{"compound": "bismuth orthophosphate", "space_group": "C2, No. 5", "method": "DFT-HSE06", "calculated bandgap energy [eV]": 5.07, "experimental value": "BiPO4 (P21/c): optical gap 3.8 eV (from a Tauc plot for an indirect gap, at an unstated temperature, by diffuse reflectance, on a powder)"}
{"compound": "L12 scandium trialuminide", "space_group": "Pm-3m, No. 221", "method": "PET-MAD-S 1.6 (machine-learned potential)", "mean atomic volume [A^3/atom]": 17.2}
{"compound": "BiSbF6", "space_group": "Pm, No. 6", "method": "an optimally tuned hybrid (PBE-based)", "optimally tuned αSR [%]": 36.2, "spread of the Wannier function used for tuning [Å²]": 0.61}
{"compound": "Ca3YSb3", "space_group": "R3c, No. 161", "system": "start: r²SCAN", "method": "G0W0 from r²SCAN", "lowest direct QP gap from one-shot GW starting from r2SCAN [eV]": 1.35, "difference between the direct and fundamental band gaps (G0W0 from r2SCAN) [eV]": 0.45}
{"compound": "Ce2Ru9Zn8", "space_group": "R-3m", "method": "DFT-r2SCAN", "density ρ [g cm⁻³]": 9.26, "cohesive energy [eV atom⁻¹]": 4.11, "N(EF) [per eV per atom]": 0.82}
{"compound": "Ta2GeN", "space_group": "P6_3/mmc, No. 194", "method": "DFT-r2SCAN", "formation energy per atom [eV atom⁻¹]": -0.58}
{"compound": "LiSbTe2", "space_group": "R-3m, No. 166", "method": "DFT-PBE", "hole effective mass mh* harmonically averaged over directions [mₑ]": 0.618}
{"compound": "CaMgCu2As2", "space_group": "R-3m, No. 166", "method": "DFT-HSE06", "calculated bandgap energy [eV]": 0.31}